First-principles data

Ca2RuO4 in I4/mmm by DFT-r2SCAN → magnetic moment at the Ru site 1.08 Bohr magnetons [experiment: Ca2RuO4 (Pbca): ordered moment 1.3 μB (for Ru, by neutron diffraction, on a powder)]
PbPa2F11 in Ibam by DFT-r2SCAN → magnetic moment at the Pa site 0.40 Bohr magnetons
Ba2Sr2Ca in Immm by DFT-r2SCAN → magnetic moment at the Ca site 0.06 Bohr magnetons
CrW₃B₄ in Amm2, no. 38 by DFT-r2SCAN → magnetic moment at the Cr site 1.83 Bohr magnetons
FeTi₃ in Immm, no. 71 by DFT-r2SCAN → magnetic moment at the Fe site -1.20 Bohr magnetons
Sc₆Si₂C in Fm3̄m, no. 225 by DFT-r2SCAN → magnetic moment at the Sc site 0.13 Bohr magnetons, magnetic moment at the C site -0.06 Bohr magnetons
Ni₂Co₃Fe₂ in C2/m, no. 12 by DFT-r2SCAN → magnetic moment at the Fe site 2.99 Bohr magnetons, magnetic moment at the Ni site 0.77 Bohr magnetons
AlRhNiMn in F4̄3m, no. 216 by DFT-r2SCAN → magnetic moment at the Mn site 3.74 Bohr magnetons, magnetic moment at the Ni site 0.78 Bohr magnetons, magnetic moment at the Rh site 0.52 Bohr magnetons, magnetic moment at the Al site -0.04 Bohr magnetons
Rh₉MnW₂ in P4/mmm, no. 123 by DFT-r2SCAN → magnetic moment at the Mn site 3.92 Bohr magnetons
LaSc2Zr in R3m by DFT-r2SCAN → magnetic moment at the La site 0.05 Bohr magnetons
Mn2FeGaO6 in P1 by r²SCAN+U → magnetic moment at the Fe site -3.90 Bohr magnetons
Al₆CrTi in P4/mmm, no. 123 by DFT-r2SCAN → magnetic moment at the Ti site 0.19 Bohr magnetons, magnetic moment at the Cr site 3.02 Bohr magnetons